Formula  Symmetry  Case  Functional  Remark  Result  expt.
Mg3S2 (magnesium sulfide)  R32, rhombohedral  -  GGA-PBEsol  doubtful: the cell is unstable against strain in DFT  elastic constant C11 69.75 GPa; elastic constant C12 44.09 GPa; elastic constant C13 20.33 GPa; elastic constant C33 126.5 GPa; elastic constant C44 -55.22 GPa  -
CaNiF3 (calcium nickel fluoride)  Pm-3m, cubic  -  GGA-PBEsol  doubtful: the cell is unstable against strain in DFT  elastic constant C11 112.5 GPa; elastic constant C12 68.69 GPa; elastic constant C44 -15.19 GPa  -
B1 NaCl  -  -  LAK  -  elastic constant C11 63.40 GPa  C11 = 48.7 GPa (single crystal, 300 K)
NbW3  Pm-3m  -  GGA-PBEsol  doubtful: the cell is unstable against strain in DFT  elastic constant C11 -44.72 GPa; elastic constant C12 420.9 GPa; elastic constant C44 -197.1 GPa  -
MoSiC2  P-4m2  -  PET-OMAD-S (machine-learned potential)  -  elastic constant C11 326.9 GPa; elastic constant C12 106.5 GPa; elastic constant C13 195.2 GPa; elastic constant C33 339.0 GPa; elastic constant C44 -16.68 GPa  -
Ti-Cu-Al compound Ti2CuAl  P3m1, trigonal  -  PET-MAD-S 1.6 (machine-learned potential)  -  elastic constant C11 99.92 GPa; elastic constant C12 108.5 GPa; elastic constant C13 73.07 GPa; elastic constant C33 206.5 GPa; elastic constant C44 43.49 GPa  -
body-centered cubic Mg  -  -  PET-OMAD-S (machine-learned potential)  -  elastic constant C11 33.19 GPa; elastic constant C12 34.88 GPa; elastic constant C44 31.58 GPa  -
Ge5 Hf1 N8  I-4, tetragonal  -  PET-OMat-S (machine-learned potential)  -  elastic constant C11 186.3 GPa; elastic constant C12 189.2 GPa; elastic constant C13 133.5 GPa; elastic constant C33 199.8 GPa; elastic constant C44 94.76 GPa  -
Cu-Au-Sn compound Cu2AuSn  Fm-3m, cubic  -  PET-OMat-S (machine-learned potential)  -  elastic constant C11 95.50 GPa; elastic constant C12 105.7 GPa; elastic constant C44 37.67 GPa  -
Cd-Ag-In compound Cd2AgIn  F-43m, cubic  -  GGA-PBEsol  doubtful: the cell is unstable against strain in DFT  elastic constant C11 40.98 GPa; elastic constant C12 71.33 GPa; elastic constant C44 -2.86 GPa  -
rhombohedral LaAlO3  R-3c  -  GGA-PBEsol  doubtful: the cell is unstable against strain in DFT  elastic constant C11 263.7 GPa; elastic constant C12 221.5 GPa; elastic constant C13 97.12 GPa; elastic constant C33 407.6 GPa; elastic constant C44 87.74 GPa  C11 = 337 GPa (Brillouin scattering and ultrasound), C12 = 151 GPa (Brillouin scattering and ultrasound), C13 = 93 GPa (Brillouin scattering and ultrasound), C33 = 411 GPa (Brillouin scattering and ultrasound), C44 = 121 GPa (Brillouin scattering and ultrasound)
GaCu2  I4/mmm  on the lattice of ScCu2  PET-MAD-S 1.6 (machine-learned potential)  -  elastic constant C11 48.87 GPa; elastic constant C12 48.97 GPa; elastic constant C13 47.56 GPa; elastic constant C33 87.62 GPa; elastic constant C44 40.18 GPa  -
Fe-Co-Ni compound FeCoNi2  Fm-3m, cubic  -  MACE-MPA-0 (machine-learned potential)  -  elastic constant C11 149.3 GPa; elastic constant C12 200.6 GPa; elastic constant C44 141.7 GPa  -
TiMoN (titanium molybdenum nitride)  R3m, rhombohedral  -  MACE-MPA-0 (machine-learned potential)  -  elastic constant C11 320.0 GPa; elastic constant C12 140.7 GPa; elastic constant C13 151.0 GPa; elastic constant C33 381.2 GPa; elastic constant C44 -21.72 GPa  -
Ag2S (silver sulfide)  Pn-3m, cubic  -  GGA-PBEsol  -  elastic constant C11 54.59 GPa; elastic constant C12 54.67 GPa; elastic constant C44 -1.63 GPa  -
Na2HgI4  P-42m  -  PET-OMat-S+D3(BJ) (machine-learned potential)  doubtful: it relaxed to a cell whose proportions differ from the given one's by over 8%  elastic constant C11 23.27 GPa; elastic constant C12 7.28 GPa; elastic constant C13 6.26 GPa; elastic constant C33 8.35 GPa; elastic constant C44 0.14 GPa  -